Compound  Symmetry  System  measured  Theory  Remark  Result
barium silver aluminum sulfide BaAg$_{2}$AlS$_{4}$  I222  -  -  DFT (r2SCAN)  -  second-order elastic constant C$_{44}$ 20.4 GPa; second-order elastic constant C$_{55}$ 17.5 GPa; second-order elastic constant C$_{66}$ 27.2 GPa
palladium platinum germanide Pd$_{3}$PtGe$_{2}$  C2/c  (001) facet, 7.6 Å thick film  -  hybrid DFT (HSE06)  -  computed bandgap 0.00 eV
indium iridium sulfide In$_{32}$IrS$_{31}$  Cm  -  -  DFT (r2SCAN)  -  formation energy from the elements -0.65 eV atom⁻¹
intermetallic TiCoPt$_{2}$  P4/mmm  -  -  DFT (r2SCAN)  -  imaginary part of the dielectric constant due to interband transitions at 3 eV 25; imaginary part of the dielectric constant due to interband transitions at 5 eV 8.4
PtCo3Ag3Cu  P-4m2  -  -  PET-OMat-S (machine-learned potential)  -  formation energy from the elements 0.27 eV atom⁻¹
Nb$_{0.25}$V$_{0.75}$Al$_{3}$  I4/mmm  chemically disordered alloy  -  DFT (r2SCAN)  -  alloy mixing energy E$_{mix}$ 6.4 meV/atom; interaction parameter of mixing Ω$_{mix}$ 0.137 eV per shared site; calculated density 4.00 g/cm^3; excess volume relative to Vegard's law 0.2 %
MgCd$_{5}$S$_{2}$Te$_{4}$  P3m1  -  -  hybrid DFT (HSE06)  -  formation energy from the elements -0.71 eV atom⁻¹
magnesium tungsten molybdenum oxide Mg$_{2}$WMoO$_{6}$  P1  -  -  hybrid DFT (HSE06)  -  computed bandgap 1.52 eV
cesium bismuth molybdenum oxide Cs$_{5}$BiMo$_{4}$O$_{16}$  C2/c  Bi$_{\mathrm{Cs}}$, 4e site at (0, 0.06, 0.25), most favorable growth conditions for the defect  -  r2SCAN with HSE06 band edges  further charges may be stable  formation energy in the +4 charge state with the Fermi level at the valence band maximum -6.74 eV; formation energy in the +2 charge state with the Fermi level at the valence band maximum -4.83 eV; formation energy in the +1 charge state with the Fermi level at the valence band maximum -1.46 eV; formation energy in the 0 charge state with the Fermi level at the valence band maximum 2.26 eV
NiAs-type SnCu  P63/mmc  -  volume 19.33 Å³/atom (diffraction)  DFT-PBEsol  -  mean atomic volume 18.3 Å^3/atom
rubidium silver tin bromide RbAgSn$_{2}$Br$_{6}$  R3  -  -  hybrid DFT (HSE06)  -  computed bandgap 2.55 eV
intermetallic TaNiIr$_{2}$  I$\bar{4}$m2  -  -  DFT (r2SCAN)  without LO-TO splitting  highest optical phonon frequency at Γ 196 cm-1
MgFeSi2O6  C2/c  -  MgFeSi2O6 (phase not stated): refractive index 1.7117 (at 589 nm, least principal value)  r2SCAN+U shifted to the HSE06 gap  -  n(0) 1.69; electronic contribution to the dielectric constant 2.85; 589 nm refractive index 1.70; birefringence in the long-wavelength limit 0.011; birefringence at 589 nm 0.011; constringence 55
intermetallic MgSn  Amm2  -  -  DFT (r2SCAN)  -  nearest-neighbour Mg–Sn distance 3.04 Å
strontium gold phosphide SrAu$_{2}$P$_{4}$  Fddd  -  -  HSE06+SOC  -  Seebeck coefficient S (undoped, DOS scattering, 300 K) -252 μV K⁻¹; Seebeck coefficient S (undoped, DOS scattering, 600 K) 58 μV K⁻¹; Seebeck coefficient S (undoped, DOS scattering, 900 K) 142 μV K⁻¹
intermetallic La$_{6}$Co$_{13}$Tl  I4/mcm  -  -  DFT (r2SCAN)  -  total m$_{s}$ (with SOC) 20.48 μB per formula unit
lanthanum molybdenum oxide La$_{4}$Mo$_{2}$O$_{11}$  P4$_{2}$/n  -  -  r2SCAN+U  -  second-order elastic constant C$_{11}$ 223 GPa; second-order elastic constant C$_{12}$ 79.8 GPa; second-order elastic constant C$_{13}$ 93.4 GPa; second-order elastic constant C$_{33}$ 218 GPa; second-order elastic constant C$_{44}$ 57.6 GPa; second-order elastic constant C$_{66}$ 49.9 GPa
TlCuPO$_{4}$  C2/c  -  -  DFT (r2SCAN)  -  shear modulus μ 16.5 GPa; Young's modulus (Y) 41.9 GPa; Poisson's coefficient ν 0.27; calculated density 5.76 g/cm^3; K 23.9 GPa; elastic anisotropy (universal index) 2.3
Cd$_{4}$SSe$_{2}$Te  I$\bar{4}$  -  -  DFT (LDA)  doubtful: it includes the strain energy of another functional's geometry  formation energy from the elements -0.51 eV atom⁻¹
bismuth ruthenium selenide BiRuSe  P2$_{1}$/c  Va$_{\mathrm{Bi}}$  -  DD-RSH-CAM  further charges may be stable  (-1/0) acceptor level above the valence band 0.28 eV; (-1/0) acceptor level below the conduction band 0.55 eV
KNaCaMg$_{5}$Si$_{8}$O$_{22}$F$_{2}$  C2  -  -  DFT (r2SCAN)  -  E above hull 0.0 meV/atom; E$_{coh}$ 5.97 eV atom⁻¹; calculated density 3.05 g/cm^3
TiNiPt2Ga2  Amm2  -  -  hybrid DFT (HSE06)  doubtful: it includes the strain energy of another functional's geometry  formation energy from the elements -0.66 eV atom⁻¹
lanthanum copper zirconium oxide La$_{2}$CuZrO$_{6}$  P2$_{1}$/m  -  -  hybrid DFT (HSE06)  -  maximum magnitude of the atomic-sphere moment μ(Cu) 0.70 Bohr magnetons
C$_{14}$H$_{13}$AgClN$_{5}$O$_{4}$  P2$_{1}$/m  -  -  r2SCAN+rVV10  -  electron band mass 1.80 mₑ